Calculated properties

At the r2SCAN level, Mg2ZrPd3 [P4/mmm] shows an occupation n_4d per Zr atom of 3.0, a centroid of the occupied Zr 4d PDOS (E<sub>F</sub> = 0) of -2.22 eV, an occupation n_4d per Pd atom of 9.5 and a centroid of the occupied Pd 4d PDOS (E<sub>F</sub> = 0) of -3.43 eV.
At the r2SCAN+U and HSE06 level, F2 Mn3 O4 Si1 [Pnma, no. 62] shows a ν of the strongest IR band of 946 cm-1, an IR intensity of the most intense mode of 720 km/mol, a summed IR intensity ΣI_IR of 4985 km/mol and an ω<sub>LO</sub>,max of 1012 cm-1.
According to r2SCAN, Ti<sub>2</sub>AlN MAX phase has a net magnetic moment μ of 0.00 μB per atom.
At the r2SCAN level, Sc4In3Sn [Pmma] shows an average Bader charge of Sc of 1.21 e, an average Bader charge of In of -1.16 e and an average Bader charge of Sn of -1.35 e.
According to N12-SX, Hf1 O8 Sn3 [Cm, no. 8] has a calculated largest energy gap near the Fermi level of 4.296 eV and a calculated HOMO-LUMO gap of 4.296 eV.
At the r2SCAN+rVV10 level, the (210) facet of Be1 Te4 Zn3 [P-43m, no. 215] shows a surface energy of 0.58 J m⁻².
At the r2SCAN level, Au1 In1 Pt1 Sr1 [R3m, no. 160] shows an imaginary part of the interband dielectric function at 3 eV of 6.2 and an imaginary part of the interband dielectric function at 5 eV of 4.4.
According to PBEsol, Cd1 Pb4 S5 [I4, no. 79] has a ΔH<sub>f</sub> of -0.55 eV per atom.
According to r2SCAN, YScAg4 [P4/mmm] has a ΔH<sub>f</sub> of -0.29 eV per atom.
Experimentally, CoTiO3 (R-3) has a highest zone-centre phonon of 695 cm⁻¹ (powder, Raman spectroscopy). At the RPBE level, cobalt metatitanate [R-3, no. 148] (remark: without LO-TO splitting) shows a highest Γ-point phonon frequency of 626 cm-1.
According to r2SCAN + SOC, holes in InGaS3 [Cmc21] has a 900 K Seebeck coefficient when doped to 1e+18 carriers per cubic centimeter of 797 μV/K, a 900 K Seebeck coefficient when doped to 1e+19 carriers per cubic centimeter of 599 μV/K, a 900 K Seebeck coefficient when doped to 1e+20 carriers per cubic centimeter of 401 μV/K and a 900 K Seebeck coefficient when doped to 1e+21 carriers per cubic centimeter of 210 μV/K.
According to HSE06+D3(BJ), a sheet of Se6 Ti2 V1 [C2/m, no. 12] (2 layers) has an electronic DOS in a window of about ±0.2 eV centered on the Fermi energy of 0.150 states/eV per atom, a spin polarisation in the vicinity of the Fermi level of 24.43 % and a largest single-site spin moment (m<sub>max</sub>) of 1.723 μ_B.
At the r2SCAN+rVV10 level, the Cr(110)–WC-terminated W<sub>2</sub>C(110) (ζ-Fe2N structure) interface shows a separation work of 4.35 J m⁻², an adhesion energy W<sub>ad</sub> (capped at twice the metal's surface energy) of 4.35 J m⁻² and an interface spacing of 1.47 Å.
At the r2SCAN level, SrLaMg6 [Amm2] shows a Sr 4d PDOS at E<sub>F</sub> (states/eV/Sr atom) of 1.87, a La 5d PDOS at E<sub>F</sub> (states/eV/La atom) of 2.33 and a La 4f PDOS at E<sub>F</sub> (states/eV/La atom) of 0.12.
According to GFN1-xTB (tight binding), Mo1 S1 Se3 W1 [Pm, no. 6] (+1.6% uniaxial strain along [010]) (remark: doubtful: it relaxed to a cell whose proportions differ from the given one's by over 8%) has an atomic volume of 19.0 Å³ per atom.
According to r2SCAN+rVV10, Ca1 Cu1 La1 Te3 [Cmcm, no. 63] has a NN Cu–Te separation of 2.63 Å, a NN La–Te separation of 3.17 Å and a NN Ca–Te separation of 3.22 Å.
According to HSE06, Se2 Sr3 Te1 [P-3m1, no. 164] has a calculated min. direct gap of 3.130 eV.
According to r2SCAN+rVV10, Ga2 Mg2 S4 Se1 [P-3m1, no. 164] (at 300 K) has a median heat-carrier MFP of 44 nm, a median heat-carrier speed of 2.6 km s⁻¹ and a median phonon lifetime (heat-carrying modes) of 16 ps.
According to r2SCAN+rVV10, Br7 Pu3 Te1 [P3m1, no. 156] has a saturation magnetization of 0.43 T.
At the r2SCAN level, Ca1 Ga2 [P6<sub>3</sub>/mmc, no. 194] (no spin) shows an elastic shear modulus of 48.2 GPa and a Young's modulus of 112 GPa.
According to PBEsol+DMFT, Co3 Hf2 Ni4 [C2/m, no. 12] (-1.6% biaxial strain in the (010) plane) has a maximum long-time d-shell magnetic moment in the paramagnetic phase of 0.483 μ_B, a largest equal-time local magnetic moment of any d shell of 1.499 μ_B and a quasiparticle mass renormalization of 1.694.
At the r2SCAN shifted to the HSE06 gap level, barium borophosphate [P3<sub>1</sub>21, no. 152] shows a static refractive index n(0) of 1.65, an electronic contribution to the dielectric constant of 2.72, a n(589 nm) of 1.66, a long-wavelength refractive-index anisotropy of 0.017, a Δn at 589 nm of 0.018 and an Abbe number (ν<sub>d</sub>) of 83.
At the r2SCAN level, Ge1 Sb2 Zr6 [P-62m, no. 189] shows an elastic shear modulus of 63.1 GPa, a Young's modulus of 162 GPa, a ν of 0.28, a volumetric mass density of 7.27 g/cm3, a bulk modulus (K) of 121 GPa and a universal elastic anisotropy (A<sub>U</sub>) of 0.04.
At the r2SCAN shifted to the HSE06 gap level, Ce1 N4 Np1 Rb2 [P2/m, no. 10] shows a static refractive index n(0) of 2.52, an electronic contribution to the dielectric constant of 6.37, a n(589 nm) of 2.76, a long-wavelength refractive-index anisotropy of 0.557, a Δn at 589 nm of 0.719 and a direct optical absorption onset E<sub>onset</sub> at 1 μm⁻¹ of 2.45 eV.
At the r2SCAN level, CaMg5Rh2 [Immm] shows an EFG tensor eigenvalue V<sub>zz</sub> for Ca of 3.68 ×10²¹ V/m², a (V<sub>xx</sub> − V<sub>yy</sub>)/V<sub>zz</sub> at the Ca site of 0.06, a magnitude of C<sub>Q</sub>(Ca) of 3.63 MHz, a highest-frequency Ca NQR line of 0.777 MHz, an EFG tensor eigenvalue V<sub>zz</sub> for Rh of -0.58 ×10²¹ V/m² and a (V<sub>xx</sub> − V<sub>yy</sub>)/V<sub>zz</sub> at the Rh site of 0.06.
According to r2SCAN, BiCu6S6 [Cm] has a DOS at the Fermi level of 0.58 per eV per atom.
At the HSE06 level, Cl on O's site in Na2PdO2 [Immm] shows a (0/+) defect level above the top of the valence band of 2.14 eV and a (0/+) defect level below the bottom of the conduction band of 0.97 eV.
At the r2SCAN+rVV10 level, Cs1 Cu2 Mn3 Te6 [C2/m, no. 12] shows a calculated band gap in the presence of spin-orbit coupling of 0.00 eV.
At the r2SCAN with HSE06 band edges level, Sm<sub>Ta</sub> in tantalum(V) oxide [Cm, no. 8] (site 2a at 0.48 0 0.45) shows a number of unpaired electrons outside 4f shells in charge state +2 of 0.00, a number of unpaired electrons outside 4f shells in charge state -1 of 1 and a number of unpaired electrons outside 4f shells in charge state -2 of 0.00.
According to r2SCAN+rVV10, glassy Zn<sub>0.46</sub>Ga<sub>0.34</sub>Hf<sub>0.2</sub>O<sub>1.37</sub> (remark: a learned potential made the glass) has a gravimetric density of 6.320 g/cm3, a Young's modulus of 101.264 GPa, a ⟨CN_cation⟩ of 4.649, a bond length (mean) of 1.978 Å and a formation energy of -2.244 eV per atom.
According to r2SCAN, the 121Sb Mössbauer spectrum of CmSb<sub>5</sub>O<sub>12</sub> [R-3m, no. 166] has an average isomer shift relative to InSb of 3.40 mm/s.
According to r2SCAN+rVV10, Br1 In1 Pb1 Se2 [P2<sub>1</sub>/m, no. 11] has an occupation n_4p per Se atom of 4.5, a centroid of the occupied Se 4p PDOS (E<sub>VBM</sub> = 0) of -1.98 eV, an occupation n_4p per Br atom of 5.4 and a centroid of the occupied Br 4p PDOS (E<sub>VBM</sub> = 0) of -2.44 eV.